With DFT (r2SCAN), we obtain for Ba2TiSnO6 in Fm-3m (at 600 K) a frequency at which the normalised accumulated lattice thermal conductivity for 100 nm crystallites reaches 50% of 93 cm-1 and a frequency at which the normalised accumulated lattice thermal conductivity for 100 nm crystallites reaches 90% of 313 cm-1.

Calculations on tetragonal In₅FeTi in No. 123 with r2SCAN + SOC yield an orbital magnetic moment of iron with spins along c of 0.059 Bohr magnetons and a m_orb(Fe) for M ∥ a of 0.078 Bohr magnetons.

Calculations on orthorhombic NpCuCsS₃ in No. 63 with r2SCAN+rVV10 yield an rms displacement u_rms of Np along [100] at T = 298 K of 0.072 angstrom, an RMS atomic displacement (Np, b axis, 298 K) of 0.100 angstrom, a √⟨u_c²⟩ of Np at 298 K of 0.070 angstrom, an rms displacement u_rms of S along [100] at T = 298 K of 0.092 angstrom, an RMS atomic displacement (S, b axis, 298 K) of 0.104 angstrom and a √⟨u_c²⟩ of S at 298 K of 0.092 angstrom.

Calculations on a dilute Cu impurity in cubic Mn in No. 217 with DFT (r2SCAN) (remark: it replaces Mn) yield an E_sol relative to the pure solute element of -0.16 eV and a solute relaxation volume of -0.5 Å³ per solute atom.

Calculations on monoclinic SiGeO₄ in No. 9 (-0.8% biaxial strain in the (001) plane) with PET-OMat-S (machine-learned potential) yield an E_strain of 0.421 meV atom⁻¹ and a mean biaxial stress (tension positive) of -0.545 GPa.

Calculations on tetragonal Cu₃PdBa₂Ge₄ in No. 115 with DFT (r2SCAN) yield a principal component of the electric field gradient at the barium site of 0.21 ×10²¹ V/m², a Ba quadrupolar asymmetry parameter η_Q of 0.38, a magnitude of C_Q(Ba) of 1.19 MHz, a max. NQR freq. (Ba) of 0.611 MHz, a principal component of the electric field gradient at the palladium site of 5.43 ×10²¹ V/m² and a Pd quadrupolar asymmetry parameter η_Q of 0.00.

With DFT (r2SCAN), we obtain for monoclinic AuAsTe₄ in No. 12 (at 1.5 GPa) a longest Te bond length in the first coordination shell of 3.258 angstrom and a dilatation ΔV/V of -2.182 %.

With DFT (r2SCAN), we obtain for orthorhombic Y₂GeO₅ in No. 62 a principal component of the electric field gradient at the germanium site of 7.85 ×10²¹ V/m², a Ge quadrupolar asymmetry parameter η_Q of 0.66, a magnitude of C_Q(Ge) of 37.2 MHz and a max. NQR freq. (Ge) of 5.98 MHz.

Calculations on tetragonal AlMg₂NaS₄ in No. 121 (+1.2% biaxial strain in the (100) plane) with r2SCAN+D3(BJ) yield a frequency of the lowest Γ-point optical mode (negative values denote imaginary frequencies) of 115.0 cm-1, a mean electronic dielectric constant ε_∞ of 3.748 and a polarization-averaged long-wavelength refractive index of 1.936.

Calculations on a silicon atom occupying a gallium lattice site (Si_Ga) in monoclinic Ga₂Cu₂Se₃S in No. 5 (in the growth that favours it most) with r2SCAN with HSE06 band edges yield a midgap formation energy of 0.72 eV.

Calculations on the Zn(0001)/HfC(001) interface with r2SCAN+rVV10 yield an ideal work of separation (W_sep) of 1.70 J/m², a work of adhesion W_ad (at most 2γ_metal) of 1.15 J/m², an equilibrium wetting angle θ_eq of 0 ° and an interfacial distance of 2.52 angstrom.

With DFT (r2SCAN), we obtain for a (131)-oriented surface of orthorhombic CdHg₂F₆ in No. 64 an E_surf of 0.40 J/m².

In experiments on ZnSrO2 (Pnma), the band gap is 3.95 eV (nanostructure, optical absorption edge). Calculations on orthorhombic ZnSrO₂ in No. 62 with DFT (r2SCAN) yield a r2SCAN gap without SOC of 2.78 eV.

With EV93, we obtain for monoclinic In₃AuPd in No. 10 (1 + 1 superlattice) a near-Fermi-level density of states (DOS, window half-width ≈ 0.4 eV) of 0.300 states/eV per atom.

With DFT-PBEsol, we obtain for a tellurium atom occupying a selenium lattice site (Te_Se) in tetragonal AlInSe₂ in No. 140 (1 in 16) a near-Fermi-level density of states (DOS, window half-width ≈ 0.4 eV) of 0.122 states/eV per atom.

With PET-MAD-S 1.6 (machine-learned potential), we obtain for orthorhombic In₃BP₃Sb in No. 38 a frequency of the lowest Γ-point optical mode (negative values denote imaginary frequencies) of 54.89 cm-1, a directionally averaged lattice thermal conductivity κ_L at room temperature of 20.64 W m⁻¹ K⁻¹ and a mean phonon thermal conductivity κ_ph at room temperature, excluding phonon-isotope scattering of 20.77 W m⁻¹ K⁻¹.

With r2SCAN+rVV10, we obtain for triclinic C₂₂H₁₆F₆N₄O₈S₂U in No. 2 a principal component of the electric field gradient at the uranium site of 83.2 ×10²¹ V/m², a U quadrupolar asymmetry parameter η_Q of 0.13, a principal component of the electric field gradient at the sulfur site of -3.62 ×10²¹ V/m², a S quadrupolar asymmetry parameter η_Q of 0.60, a magnitude of C_Q(S) of 6.08 MHz and a max. NQR freq. (S) of 3.22 MHz.

Calculations on SrRhO2 in Cmcm with DFT (r2SCAN) yield an avg. Bader charge (Sr) of 1.61 e, an avg. Bader charge (Rh) of 0.68 e and an avg. Bader charge (O) of -1.15 e.

Calculations on orthorhombic MnCs₂SiSe₄ in No. 70 with r2SCAN+rVV10 yield a T_CW of -46 K.

Calculations on BaZrTe3 in Cmmm with rev-vdW-DF2 yield a near-Fermi-level density of states (DOS, window half-width ≈ 0.2 eV) of 0.149 states/eV per atom.

Calculations on a dilute Sn impurity in anti-rutile Ti₂N with DFT (r2SCAN) (remark: it replaces Ti; with a chemical potential of -0.37 eV for the replaced atom) yield an E_sol relative to the pure solute element of 3.76 eV.

Calculations on cubic AuBa₂As in No. 225 with r2SCAN+rVV10 yield a hull distance of 16 meV atom⁻¹, a crystal binding energy relative to isolated atoms of 3.97 eV per atom, a ρ of 7.31 g cm⁻³ and an E_form (SOC) of -1.114 eV per atom.

With r2SCAN with HSE06 band edges, we obtain for an oxygen atom occupying an arsenic lattice site (O_As) in rhombohedral Al₄CdAs₄Se in No. 160 (site 3a at 0 0 0.05, in the growth that favours it most) a formation energy at the VBM for charge state +1 of 1.76 eV, a formation energy at the VBM for charge state 0 of 3.14 eV and a formation energy at the VBM for charge state -1 of 4.10 eV.

With Tersoff (force field), we obtain for monoclinic GeSi₁₃ in No. 8 (-1.6% uniaxial strain along [010]) a mean atomic volume of 20.1 Å3/atom.

With r2SCAN shifted to the HSE06 gap, we obtain for tetragonal Li₂KRbS₂ in No. 99 a long-wavelength refractive index of 1.90, an electronic part of the relative permittivity (ε_el) of 3.59, a real part of the complex refractive index at 589 nm of 1.96, a long-wavelength birefringence of 0.016, a birefringence Δn at 589 nm of 0.020 and an Abbe no. of 21.

With DFT (r2SCAN), we obtain for a (211)-oriented surface of tetragonal Cu₂YO₄ in No. 88 (outermost layer Cu, subsurface O, from the bulk band edges) a surface ionisation energy of 5.20 eV.

With r2SCAN+rVV10, we obtain for monoclinic La₄SiAsS₂ in No. 10 a Re ε_r at 633 nm wavelength of 4.9 and a dielectric loss factor ε″ at 633 nm wavelength of 6.0.

Calculations on holes in the valence band of orthorhombic AuRbTe in No. 51 with r2SCAN + SOC (remark: The undoped crystal's own electrons and holes change the coefficient by 10 μV/K or more up to 10¹⁸ per cm³ at 900 K, and the second set's often at heavier doping and lower temperature too. Those values hang on the gap, and on giving electrons and holes the same relaxation time. r2SCAN usually makes a gap too narrow. HSE06 gives these bands a gap of 1.40 eV) yield a maximum S²σ/τ at room temperature of 15 ×10¹⁰ W/(m K² s), a maximum S²σ/τ at 600 K of 30 ×10¹⁰ W/(m K² s) and a maximum S²σ/τ at 900 K of 40 ×10¹⁰ W/(m K² s).

With r2SCAN+U, we obtain for monoclinic VInF₄ in No. 15 a bulk modulus of 34 GPa.

With DFT (r2SCAN), we obtain for tetragonal GaAuNb₂ in No. 123 a principal component of the electric field gradient at the niobium site of -4.25 ×10²¹ V/m², a Nb quadrupolar asymmetry parameter η_Q of 0.32, a magnitude of C_Q(Nb) of 32.9 MHz, a max. NQR freq. (Nb) of 5.44 MHz, a principal component of the electric field gradient at the gallium site of -8.51 ×10²¹ V/m² and a Ga quadrupolar asymmetry parameter η_Q of 0.00.

Calculations on Ba2CdH6 in I4/mmm with DFT (r2SCAN) (remark: doubtful) yield an orientationally averaged effective hole mass (harmonic average) of 0.478 m_e.

With DFT (r2SCAN), we obtain for trigonal Sn₄Pd₉Sr₂ in No. 164 a density of states at the Fermi level with spin-orbit coupling of 0.45 per eV per atom.